formula; space group; case; functional; remark; result; lab value
Ca2CuS3; C2/m; -; PBEsol+DMFT; -; electronic heat capacity coefficient γ 1.728 mJ/(mol K²); -
orthorhombic BaB5O7F3; Cmc2_1, orthorhombic; -; r²SCAN; -; "vibrational entropy (50 K) 24 J/(mol K); vibrational entropy (100 K) 69 J/(mol K); vibrational entropy (200 K) 154 J/(mol K); vibrational entropy (298 K) 230 J/(mol K); vibrational entropy (600 K) 422 J/(mol K); vibrational entropy (1000 K) 600 J/(mol K)"; -
tetragonal BaPd2GaSb; P4/nmm, tetragonal; -; r²SCAN; -; "energy above hull 90 meV/atom; cohesive energy 3.92 eV/atom; states at Fermi level 0.56 per eV per atom; unenhanced Sommerfeld coefficient 6.60 mJ/(mol K²); density 7.84 g/cm³; formation energy with spin-orbit coupling -0.790 eV/atom"; -
tetragonal MnGaSn; I4mm, tetragonal; on the lattice of MnAlSn; PBEsol+DMFT; -; electronic heat capacity coefficient γ 6.054 mJ/(mol K²); -
HfTi2Ni2Pd2As4; Pm; -; r²SCAN; -; "energy above hull 38 meV/atom; cohesive energy 4.82 eV/atom; states at Fermi level 0.18 per eV per atom; unenhanced Sommerfeld coefficient 4.7 mJ/(mol K²); density 8.57 g/cm³; formation energy with spin-orbit coupling -0.753 eV/atom"; -
a-Fe0.67Si0.09B0.24; -; -; r²SCAN; a learned potential made the glass; "vibrational entropy at 300 K 2.75 k_B per atom; zero-point energy 54.0 meV/atom"; -
tetragonal Ca2Ag4Ga3Sn; P-4m2, tetragonal; -; r²SCAN; -; "energy above hull 98 meV/atom; cohesive energy 3.02 eV/atom; states at Fermi level 0.43 per eV per atom; unenhanced Sommerfeld coefficient 10.1 mJ/(mol K²); density 6.48 g/cm³; formation energy with spin-orbit coupling -0.277 eV/atom"; -
2H-gallium(III) phosphide (GaP); -; -; r²SCAN; -; "isochoric heat capacity (50 K) 9.0 J/(mol K); isochoric heat capacity (100 K) 21.8 J/(mol K); isochoric heat capacity (200 K) 37.4 J/(mol K); isochoric heat capacity (298 K) 43.4 J/(mol K); isochoric heat capacity (600 K) 48.2 J/(mol K); isochoric heat capacity (1000 K) 49.2 J/(mol K)"; GaP (zincblende, F-43m): heat capacity = 43.903 J/(mol K) (300 K)
hexagonal KBeSb; P6_3/mmc, hexagonal; -; GGA-PBEsol; -; entropy at 298.15 K 100.98 J/(mol K); -
CuPd; P-6m2; -; r²SCAN; -; entropy at 298.15 K 71.50 J/(mol K); -
triclinic Li3CuU2Se6; P-1, triclinic; -; r²SCAN; -; "energy above hull 33 meV/atom; cohesive energy 4.23 eV/atom; states at Fermi level 0.18 per eV per atom; unenhanced Sommerfeld coefficient 5.2 mJ/(mol K²); density 6.10 g/cm³; formation energy with spin-orbit coupling -1.341 eV/atom"; -
tetragonal BaMgAlSi2; I-4m2, tetragonal; -; r²SCAN; -; "energy above hull 58 meV/atom; cohesive energy 3.66 eV/atom; states at Fermi level 0.39 per eV per atom; unenhanced Sommerfeld coefficient 4.60 mJ/(mol K²); density 3.60 g/cm³"; -
C16 Zr2Ni; I4/mcm, tetragonal; -; PBEsol+DMFT at 600 K with a fixed double counting; -; "magnetic ions' share of the states at the poorer edge of the gap by DMFT, taken as 0 if there is no gap or a wide band sets it 0.00 %; electronic heat capacity coefficient by DMFT 7.71 mJ/(mol K²)"; Sommerfeld coefficient = 14.55 mJ/(mol K²) (CuAl2 type)
monoclinic Ti6Si2BC; C2/m, monoclinic; +2% biaxial strain in the (001) plane, other dimensions held; PBEsol+DMFT; -; electronic heat capacity coefficient γ 18.95 mJ/(mol K²); -
monoclinic yttrium oxyorthogermanate (Y2GeO5); C2/c, monoclinic; -; r²SCAN; -; "isochoric heat capacity (50 K) 24.0 J/(mol K); isochoric heat capacity (100 K) 67.2 J/(mol K); isochoric heat capacity (200 K) 123.2 J/(mol K); isochoric heat capacity (298 K) 152.8 J/(mol K); isochoric heat capacity (600 K) 184.0 J/(mol K); isochoric heat capacity (1000 K) 193.6 J/(mol K)"; -
rhombohedral CuZnF6; R-3, rhombohedral; -; r²SCAN; -; "isochoric heat capacity (50 K) 28.0 J/(mol K); isochoric heat capacity (100 K) 80.0 J/(mol K); isochoric heat capacity (200 K) 142.4 J/(mol K); isochoric heat capacity (298 K) 168.8 J/(mol K); isochoric heat capacity (600 K) 190.4 J/(mol K); isochoric heat capacity (1000 K) 196.0 J/(mol K)"; -
cubic RhPdAgIn; F-43m, cubic; -; r²SCAN; -; "energy above hull 43 meV/atom; cohesive energy 4.01 eV/atom; states at Fermi level 0.19 per eV per atom; unenhanced Sommerfeld coefficient 1.76 mJ/(mol K²); density 11.06 g/cm³"; -
amorphous Co82Zr7B6Fe5; -; -; r²SCAN; "a learned potential made the glass; some cells are partly ordered"; "vibrational entropy at 300 K 3.54 k_B per atom; zero-point energy 38.5 meV/atom"; -
rhombohedral MgZn3Sb3; R-3, rhombohedral; -; r²SCAN; -; "energy above hull 46 meV/atom; cohesive energy 2.09 eV/atom; states at Fermi level 0.29 per eV per atom; unenhanced Sommerfeld coefficient 4.76 mJ/(mol K²); density 5.70 g/cm³; formation energy with spin-orbit coupling -0.130 eV/atom"; -
orthorhombic ZrZnIn; Amm2, orthorhombic; -; r²SCAN; -; "cohesive energy 3.54 eV/atom; states at Fermi level 0.43 per eV per atom; unenhanced Sommerfeld coefficient 3.03 mJ/(mol K²); density 7.63 g/cm³"; -
MgCo4As2; P42/mnm; -; r²SCAN; -; "energy above hull 164 meV/atom; cohesive energy 3.87 eV/atom; states at Fermi level 0.60 per eV per atom; unenhanced Sommerfeld coefficient 9.80 mJ/(mol K²); density 7.29 g/cm³"; -
tetragonal BaZn3Al4; P4/mmm, tetragonal; -; r²SCAN; -; "energy above hull 38 meV/atom; cohesive energy 2.79 eV/atom; states at Fermi level 0.29 per eV per atom; unenhanced Sommerfeld coefficient 5.52 mJ/(mol K²); density 4.54 g/cm³"; -
TaNbWSi6; Fmm2; -; PBEsol+DMFT; -; electronic heat capacity coefficient γ 5.643 mJ/(mol K²); -
hexagonal Sc4GaAlN2; P-6m2, hexagonal; -; r²SCAN; -; "energy above hull 118 meV/atom; cohesive energy 5.31 eV/atom; states at Fermi level 0.53 per eV per atom; unenhanced Sommerfeld coefficient 10.00 mJ/(mol K²); density 3.97 g/cm³"; -
tetragonal VZrCN; P4/nmm, tetragonal; on the lattice of VTiCN; PBEsol+DMFT; -; electronic heat capacity coefficient γ 5.052 mJ/(mol K²); -
tetragonal CaRh2GaP; I4mm, tetragonal; -; r²SCAN; -; "energy above hull 0.0 meV/atom; cohesive energy 4.86 eV/atom; states at Fermi level 0.27 per eV per atom; unenhanced Sommerfeld coefficient 3.20 mJ/(mol K²); density 6.81 g/cm³"; -
tetragonal Ba2Ag3In4Ga; P-4m2, tetragonal; -; r²SCAN; -; "energy above hull 38 meV/atom; cohesive energy 2.90 eV/atom; states at Fermi level 0.50 per eV per atom; unenhanced Sommerfeld coefficient 11.7 mJ/(mol K²); density 6.99 g/cm³"; -
rutile magnesium fluoride (MgF2); P4_2/mnm, tetragonal; -; GGA-PBEsol; -; "lowest optical phonon at the zone centre (negative if imaginary) 83.36 cm⁻¹; mean linear thermal expansion coefficient at 300 K 9.653 10⁻⁶/K; thermal expansion coefficient across the c axis at 300 K 7.845 10⁻⁶/K; thermal expansion coefficient along the c axis at 300 K 13.27 10⁻⁶/K; mean Grüneisen parameter at 300 K 0.948; heat capacity at constant pressure at 300 K 61.23 J/(mol K)"; linear thermal expansion coefficient = 11 10⁻⁶/K (polycrystal, hot-pressed), linear thermal expansion coefficient = 9.4 10⁻⁶/K (single crystal, in the basal plane, 300 K), linear thermal expansion coefficient = 13.6 10⁻⁶/K (tetragonal, single crystal, along c), Grüneisen parameter = 1.21 (298 K), heat capacity = 61.59 J/(mol K) (sellaite, 298 K)
monoclinic CoMnS4; P2_1/c, monoclinic; -; r²SCAN; -; "energy above hull 112 meV/atom; cohesive energy 3.80 eV/atom; states at Fermi level 0.19 per eV per atom; unenhanced Sommerfeld coefficient 2.64 mJ/(mol K²); density 4.69 g/cm³"; -
BaSr2Al4; Immm; -; r²SCAN; -; "energy above hull 64 meV/atom; cohesive energy 3.08 eV/atom; states at Fermi level 0.72 per eV per atom; unenhanced Sommerfeld coefficient 11.90 mJ/(mol K²); density 3.02 g/cm³"; -
TaVO4; C2/m; -; r2SCAN+U; -; "vibrational entropy (50 K) 5.4 J/(mol K); vibrational entropy (100 K) 22.8 J/(mol K); vibrational entropy (200 K) 67.2 J/(mol K); vibrational entropy (298 K) 106.8 J/(mol K); vibrational entropy (600 K) 195.0 J/(mol K); vibrational entropy (1000 K) 267.6 J/(mol K)"; -
Ag2Ni2AsP; P4mm; on the lattice of Rh2Ni2AsP; PBEsol+DMFT; -; electronic heat capacity coefficient γ 9.252 mJ/(mol K²); -